Calculated properties

formula  symmetry  case  functional  remark  result  expt.
Ca5(PO4)3F  P63/m  -  PBEsol, Reuss's bound at 300 K, on the crystal relaxed again in that  -  bulk modulus 84 GPa  bulk modulus 94 GPa (apatite, powder, natural mineral, isotropic compact, extrapolated from high pressure to full density, ultrasonic wave propagation)
Sc$_2$Ge$_2$O$_7$ (scandium pyrogermanate)  I$\bar{4}$2d  -  r²SCAN  -  computed energy band gap 4.3 eV  -
SnZn$_2$Te$_4$  P$\bar{4}$2m  at 600 K  r2SCAN+rVV10  -  intragrain lattice thermal conductivity along a for a grain size of 100 nm 1.5 W/mK; b-axis κ$_{ph}$ within one 100 nm crystallite 1.5 W/mK; κ$_L$ along c in a single 100 nm grain 1.8 W/mK  -
Sr3SiN3  R-3  -  PBEsol+D3(BJ)  -  computed lowest direct band-gap energy E$_{dir}$ 0.421 eV  -
Be$_2$HgCsF$_8$  C2/m  -  r²SCAN  -  net spin moment 0.0 Bohr magnetons per atom  -
Hf$_3$N  R$\bar{3}$c  -  r²SCAN  -  ρλ along the worst axis 22.0 ×10⁻¹⁶ Ω m²  -
KYb2F7  Cmmm  -  HSE06  -  computed E$_g$^dir 6.59 eV  -
ZnFeSb$_6$  C2/m  121Sb Mössbauer spectroscopy  r2SCAN+rVV10  -  average isomer shift relative to InSb -1.33 mm/s  -
InHf$_4$C$_2$Te  P$\bar{6}$m2  -  r²SCAN  -  density of states at the Fermi level with spin-orbit coupling 0.16 per eV per atom  -
W$_3$NpK$_2$O$_{12}$  R$\bar{3}$m  -  r2SCAN+U  -  EFG tensor eigenvalue V$_{zz}$ for K 0.55 ×10²¹ V/m²; η of the EFG at K 0.00; magnitude of C$_Q$(K) 0.802 MHz; highest pure quadrupole resonance frequency of potassium 0.401 MHz; EFG tensor eigenvalue V$_{zz}$ for W -21.7 ×10²¹ V/m²; η of the EFG at W 0.63  -
NaV2O4  C2/c  -  HSEsol  -  mean atomic volume 11 A^3/atom  volume 11.58 Å³/atom (293 K, diffraction)
PtRh$_3$Y$_2$Ge$_4$  P$\bar{4}$m2  -  r²SCAN  -  elastic shear modulus 49.5 GPa; Young's modulus 134 GPa; Poisson's ratio 0.35; mass density 9.14 g/cm^3; bulk modulus 153 GPa; elastic anisotropy (universal index) 0.10  -
Ni$_2$CaSb$_2$  I4/mmm  -  r²SCAN  -  nearest-neighbour bond length d(Ni–Sb) 2.49 angstrom; nearest-neighbour bond length d(Ca–Sb) 3.40 angstrom  -
AgNi$_2$Y$_3$  P4/mmm  -  PBEsol  without LO-TO splitting  top zone-centre optical mode 183 cm⁻¹  -
InSb$_3$  Amm2  -  r2SCAN+rVV10  -  imaginary part of the interband dielectric function at 3 eV 13; imaginary part of the interband dielectric function at 5 eV 6.5  -
zircon-type scandium vanadate  -  -  HSE06+BSE  -  E$_B$ of the lowest-lying direct exciton 0.763 eV; reflectivity at 589 nm 14.73 %; refractive index n (λ = 589 nm) 2.245  -
Ca3Ir7B2  R-3m  -  r²SCAN  -  n(Ir 5d) per atom summed over filled states 8.1; mean energy of the filled iridium 5d states measured from the Fermi level -2.92 eV; n(B 2p) per atom summed over filled states 2.5; mean energy of the filled boron 2p states measured from the Fermi level -4.97 eV  -
Sr2Pd5In4  Fmmm  -  r²SCAN  -  bulk modulus 77 GPa  -
WN$_2$ (tungsten dinitride)  Fd$\bar{3}$m  C atom occupying a N lattice site, in equilibrium with the phases into which the crystal would decompose  r2SCAN with HSE06 band edges  -  defect formation energy of the -1 charge state for E$_F$ at the valence band edge 4.54 eV  -
C$_2$H$_5$N$_3$OS  P2$_1$/c  -  r2SCAN+rVV10  -  hole effective mass at 4° from the a axis 5.5 m_e; hole effective mass along the b axis 12 m_e; effective hole mass along a direction tilted 4° from the normal to the a–b plane 21 m_e  -
AuLiPo  F$\bar{4}$3m  -  HSE06  -  computed energy band gap 0.0 eV  -
RhRuScSb  F$\bar{4}$3m  -  r²SCAN  -  nearest-neighbour bond length d(Ru–Sb) 2.77 angstrom; nearest-neighbour bond length d(Sc–Rh) 2.77 angstrom; nearest-neighbour bond length d(Sc–Ru) 2.77 angstrom  -
CuPt$_4$Ni$_4$  I4/mmm  -1.5% biaxial strain in the (110) plane  PBEsol  -  mean atomic volume 13 A^3/atom  -
Ta$_4$AgS$_8$  P6$_3$/mmc  -  r²SCAN  -  density of states at the Fermi level with spin-orbit coupling 0.41 per eV per atom  -
infinite-layer FeSrO$_2$  P4/mmm  -  r2SCAN+U and HSE06  -  maximum polar-mode LO frequency ω$_{LO}$ 646 cm⁻¹  -
Ga$_2$Zn$_8$Au  C2/m  -  r²SCAN  -  imaginary part of the interband dielectric function at 3 eV 12; imaginary part of the interband dielectric function at 5 eV 2.4  -
ordered Rb1.5K0.5InBr3  #12  -  r2SCAN+rVV10  -  hole effective mass along the b axis 5.1 m_e; effective hole mass along a direction tilted 16° from the normal to the a–b plane 6.3 m_e; hole effective mass at 16° from the a axis 15 m_e  -
Zr4C2BiSb  P-6m2  -  r²SCAN  -  unscreened free-carrier plasma energy ħω_p 4.94 eV; minimum Drude plasma frequency over polarization directions 3.14 eV; lowest plasmon frequency 18.12 eV; plasmonic quality factor −ε$_1$/ε$_2$ at 633 nm 0.15; α$_s$ (opaque sample) 43 %; visible light transmittance of a 10 nm film 31 %  -
CaRuBN  P4/nmm  -  r²SCAN  -  calcium 3d density of states at the Fermi energy per eV per calcium atom 0.054; ruthenium 4d density of states at the Fermi energy per eV per ruthenium atom 1.22; boron 2p density of states at the Fermi energy per eV per boron atom 0.11; nitrogen 2p density of states at the Fermi energy per eV per nitrogen atom 0.12  -
Pt$_2$PdB  Pnma  -  r²SCAN  -  imaginary part of the interband dielectric function at 0.5 eV 88; imaginary part of the interband dielectric function at 0.75 eV 61; imaginary part of the interband dielectric function at 1 eV 45; imaginary part of the interband dielectric function at 1.25 eV 34; imaginary part of the interband dielectric function at 1.5 eV 24; imaginary part of the interband dielectric function at 2 eV 19  -
Y$_5$S$_6$  C2/m  neutral Y vacancy defect (site 3 of 3), 33-atom cell  r²SCAN  -  density of states within about 0.4 eV of the Fermi energy 0.292 states/eV per atom  -
As$_2$SeS$_2$  P2$_1$/c  Ge atom occupying an As lattice site, site 4e at 0.29 0.67 0.98  DD-RSH-CAM  -  charge-state transition level (+/0) referenced to the VBM 0.55 eV; donor ionization energy (+/0) 1.41 eV; acceptor ionization energy (0/-) 0.90 eV; charge-state transition level (0/-) under the CBM 1.06 eV  -